First-principles data

TeSe (space group P1, #1) / r2SCAN+rVV10 / vibrational entropy S_vib at T = 50 K 18.0 J/(mol K) / vibrational entropy S_vib at T = 100 K 41.0 J/(mol K) / vibrational entropy S_vib at T = 200 K 71.6 J/(mol K) / vibrational entropy S_vib at T = 298 K 90.6 J/(mol K) / vibrational entropy S_vib at T = 600 K 125.0 J/(mol K) / vibrational entropy S_vib at T = 1000 K 150.4 J/(mol K)
Mg3Rh2Cu (space group P4/mmm, #123), (110) surface, d_slab = 8.9 Å / PBEsol+DMFT / electronic specific-heat coefficient γ 8.748 mJ/(mol K²)
ScZrCu2 (space group P4/mmm, #123) / DFT (r2SCAN) / convex hull distance ΔE_hull 36 meV atom⁻¹ / cohesive energy E_c 4.56 eV/atom / DOS at E_F 0.67 per eV per atom / γ_bare 6.32 mJ/(mol K²) / D_calc 6.38 g cm⁻³
CsBa2SnS4 (space group Cmcm, #63) / r2SCAN+rVV10 / convex hull distance ΔE_hull 69 meV atom⁻¹ / cohesive energy E_c 4.29 eV/atom / DOS at E_F 0.05 per eV per atom / γ_bare 0.96 mJ/(mol K²) / D_calc 4.01 g cm⁻³ / E_form (SOC) -1.666 eV/atom
CrRh3, (100) surface slab, thickness ≈ 8 Å, Ga substituted for the outermost Cr / PBEsol+DMFT / electronic specific-heat coefficient γ 21.640 mJ/(mol K²)
SrRhAs (space group P2_13, #198) / DFT (r2SCAN) / convex hull distance ΔE_hull 0.0 meV atom⁻¹ / cohesive energy E_c 4.37 eV/atom / DOS at E_F 0.23 per eV per atom / γ_bare 1.59 mJ/(mol K²) / D_calc 6.34 g cm⁻³
amorphous NiAuP (atomic ratio Ni:Au:P = 44:31:25) / DFT (r2SCAN) (remark: a learned potential made the glass; the alloy has partly unmixed) / vibrational entropy at 300 K 4.28 k_B per atom / zero-point energy 33.4 meV atom⁻¹
Ni5SnAs2 (space group Immm, #71) / PBEsol+DMFT / electronic specific-heat coefficient γ 16.416 mJ/(mol K²)
La4AuGe3 (space group Pmm2, #25) / DFT (r2SCAN) / convex hull distance ΔE_hull 66 meV atom⁻¹ / cohesive energy E_c 4.75 eV/atom / DOS at E_F 0.51 per eV per atom / γ_bare 9.68 mJ/(mol K²) / D_calc 7.32 g cm⁻³ / E_form (SOC) -0.914 eV/atom
C15 HfMo2 / DFT (r2SCAN) / average atomic volume at 300 K 18.03 Å³ per atom / ρ(300 K) 11.37 g cm⁻³ / static bulk modulus B_0 206 GPa / bulk modulus B at 0 K 205 GPa / bulk modulus B at 300 K 203 GPa / constant-pressure heat capacity at 300 K 72.0 J/(mol K); vs experiment: volume 17.90 Å³/atom (diffraction); HfMo2 (phase not stated): density 11.5 g/cm³ (approximate)
IrNi3Se8 (space group P-3m1, #164), isolated sheet, number of layers: 1 / PBEsol+DMFT / electronic specific-heat coefficient γ 19.63 mJ/(mol K²)
Ca3NiTiO6 (space group R-3c, #167) / r2SCAN+U / vibrational entropy S_vib at T = 50 K 10 J/(mol K) / vibrational entropy S_vib at T = 100 K 50 J/(mol K) / vibrational entropy S_vib at T = 200 K 145 J/(mol K) / vibrational entropy S_vib at T = 298 K 227 J/(mol K) / vibrational entropy S_vib at T = 600 K 396 J/(mol K) / vibrational entropy S_vib at T = 1000 K 531 J/(mol K)
RuPt6Ag3 (space group P3m1, #156) / PBEsol+DMFT / electronic specific-heat coefficient γ 26.29 mJ/(mol K²)
Ca2Ni2Rh3B4 (space group Fmmm, #69) / DFT (r2SCAN) / convex hull distance ΔE_hull 28 meV atom⁻¹ / cohesive energy E_c 5.52 eV/atom / DOS at E_F 0.33 per eV per atom / γ_bare 8.6 mJ/(mol K²) / D_calc 6.37 g cm⁻³
RhIrB2 (space group P-6m2, #187) / r2SCAN, quasi-harmonic to first order, at constant pressure, with the electrons' part, if any / heat capacity at constant pressure at 300 K (r2SCAN) 82.0 J/(mol K)
Zr12ZnAl3 (space group P4/mmm, #123) / DFT (r2SCAN) / convex hull distance ΔE_hull 6 meV atom⁻¹ / cohesive energy E_c 5.30 eV/atom / DOS at E_F 0.80 per eV per atom / γ_bare 30.2 mJ/(mol K²) / D_calc 6.18 g cm⁻³